DFT results

Q: What does DFT (r2SCAN) give for TaOs₃Be₈ (No. 156)?
A: The volume per atom is 9.9 Å³/atom.

In the lab, NaNb3O8 (Pmmn) shows a volume of 14.05 Å³/atom (diffraction).
Q: What does hybrid DFT (HSE06) give for NaNb3O8 (Ia-3)?
A: The volume per atom is 10.7 Å³/atom.

Task: estimate the DFT (r2SCAN) result for Ca2Mn2O2SeS (Cm).
Answer: volume per atom 18.8 Å³/atom

Q: What does DFT (r2SCAN) give for SrPd₃S₄ (No. 223)?
A: The volume per atom is 19.2 Å³/atom.